Simulation summary

Task: estimate the r2SCAN meta-GGA result for Sr2MnOsO6 (space group I4/m).
Answer: enthalpy of formation -2.33 eV atom⁻¹

Q: What does HSE06 hybrid DFT give for AuPS₄ (space group C2)?
A: The calculated min. direct gap is 1.89 eV.

Q: What does r2SCAN meta-GGA give for C15 NbCr₂ (space group Fd3̄m)?
A: The magnetic moment per atom is 0.00 μ_B/atom.

Task: estimate the LAK result for Sr₂CaNSb (space group P4/mmm).
Answer: average electron effective mass 0.16 m_e

Q: What does r2SCAN meta-GGA give for Y₃PS₃ (space group R3c)?
A: The theoretical density is 4.44 g cm⁻³, the energy relative to competing phases is 65 meV/atom and the cohesive energy per atom is 5.71 eV atom⁻¹.

Q: What does r2SCAN meta-GGA give for TmRu₃Si₂ (space group P6/mmm) (remark: 4f moments left out; the magnetic order is undecided)?
A: The largest local moment is 0.35 μ_B, the magnetization is 0.12 T, the magnitude of the spin polarization at the Fermi level is 11 % and the magnetic energy difference ΔE = E_other − EFM (lowest-energy other order) is 5 meV per magnetic atom.

Q: What does PBE0 give for CsNbF6 (space group P3m1)?
A: The magnetic moment per atom is 0.00 μ_B/atom.

Task: estimate the DFT-LDA result for CaMg₂Sb₂ (space group P3̄m1) (at 1 GPa).
Answer: calculated direct gap Eg,dir 1.344 eV

Task: estimate the HSE06 hybrid DFT result for BaBiS₂F (space group P2₁/m).
Answer: calculated min. direct gap 1.45 eV

Q: What does DFT (PBEsol) give for Ge₂Sn₃Si₃ (space group R3m) (remark: doubtful: the cell and its end members may not have kept one structure)?
A: The formation energy referenced to the R3m phases of GeSi₃ and GeSn₃ is 93.35 meV/atom.

Q: What does optB86b-vdW give for ScInN₂ (space group R3̄m)?
A: The min. optical phonon freq. at Γ (imag. as negative) is 134.0 cm⁻¹.

Task: estimate the r2SCAN meta-GGA result for NiPd₂Be₃ (space group P4/mmm).
Answer: V/N 10.3 A^3/atom

Task: estimate the HSE06 hybrid DFT result for CBrCl₃ (space group R3m).
Answer: calculated band gap Eg 4.41 eV

Q: What does a calculation of effective masses (r²SCAN on HSE06's structure, without spin-orbit coupling) give for Li₈SnO₆ (space group R3̄)?
A: The avg. mh* is 3.04 m_e, the electron density-of-states effective mass is 0.62 m_e, the smallest principal value of the conduction-band effective mass tensor is 0.57 m_e, the effective electron mass mn* in the direction of largest mass is 0.67 m_e, the energy separation to the next conduction band at the CBM is 3.70 eV and the density of states effective mass of holes mdh is 11.06 m_e.

Q: What does linear response in PBEsol give for Zr4PtCu (space group I422)?
A: The electron-phonon coupling constant is 0.60.

Q: What does r2SCAN meta-GGA give for B₄CN₃ (space group P4̄3m)?
A: The V/N is 6.1 A^3/atom.

Task: estimate the DFT (PBE) result for RuIrAlCu (space group P3m1).
Answer: calculated band gap Eg 0.00 eV

Task: estimate the MACE-MPA-0 (machine-learned potential) result for Mo₃Ni (space group Pm3̄m) (remark: without LO-TO splitting).
Answer: highest-frequency Γ mode without LO–TO splitting 203 cm⁻¹

Task: estimate the rev-vdW-DF2 result for NaY2TeBr5 (space group Pm).
Answer: theoretical density 4.77 g cm⁻³ and energy relative to competing phases 57 meV/atom

Q: What does r²SCAN, of the electrons alone, at long wavelengths give for KBrF4 (space group I4/mcm)?
A: The double refraction is 0.095 and the index of refraction is 1.518.

Task: estimate the r²SCAN+D4 result for TaNbNF₇ (space group P2₁).
Answer: V/N 17.6 A^3/atom

Task: estimate the r2SCAN meta-GGA result for YbPtGe (space group Pnma).
Answer: enthalpy of formation -1.10 eV atom⁻¹

Q: What does r²SCAN+U give for Na₂MnF₅ (space group C2/c)?
A: The theoretical density is 3.06 g cm⁻³ and the energy relative to competing phases is -8 meV/atom.

Q: What does r2SCAN meta-GGA give for GeAsTe (space group P3m1)?
A: The enthalpy of formation is 0.02 eV atom⁻¹.

Q: What does G0W0 from r²SCAN (with r²SCAN's spin-orbit coupling added) give for Cd3(BO3)2 (space group Pnnm)?
A: The calculated G0W0+SOC direct band gap is 3.85 eV and the calculated offset of the smallest direct gap above the band gap in G0W0 with SOC is 0.00 eV.

Q: What does r2SCAN meta-GGA give for VFe₂Be (space group Fm3̄m)?
A: The theoretical density is 6.98 g cm⁻³, the energy relative to competing phases is 129 meV/atom, the cohesive energy per atom is 4.49 eV atom⁻¹ and the total DOS at the Fermi energy is 0.71 per eV per atom.

Q: What does r2SCAN meta-GGA give for Ba(SCN)2 (space group C2/m)?
A: The ion-clamped dielectric constant is 3.10, the frequency of the lowest-lying optic mode at the zone centre is 57 cm⁻¹ and the max. Gamma-point phonon frequency (incl. LO/TO splitting) is 2146 cm⁻¹.

Task: estimate the the free ion's multiplets result for LiNdPb₆ (space group Fm3̄m).
Answer: effective magnetic moment of the free f ion at 300 K 3.7 μ_B

Q: What does DFT (PBEsol) give for zincite (ZnO) (remark: without LO-TO splitting)?
A: The highest-frequency Γ mode without LO–TO splitting is 532 cm⁻¹.
In experiments on ZnO (P63mc), the highest zone-centre phonon is 551.7 cm⁻¹ (single crystal, 10 K, inelastic neutron scattering).

Task: estimate the r2SCAN meta-GGA result for Nd₃Gd(BO₃)₄ (space group Pm) (remark: 4f moments left out; the magnetic order is undecided).
Answer: largest local moment 6.88 μ_B, magnetization 0.35 T and magnetic energy difference ΔE = E_other − EFM (lowest-energy other order) 0.0 meV per magnetic atom

Q: What does GW (G0W0 from r²SCAN) give for Ca2Al2O5 (space group Pmc21) (start: r²SCAN)?
A: The calculated band gap Eg is 6.10 eV.

Q: What does r2SCAN meta-GGA give for ZrPb8S (space group P3m1)?
A: The magnetic moment per atom is 0.02 μ_B/atom.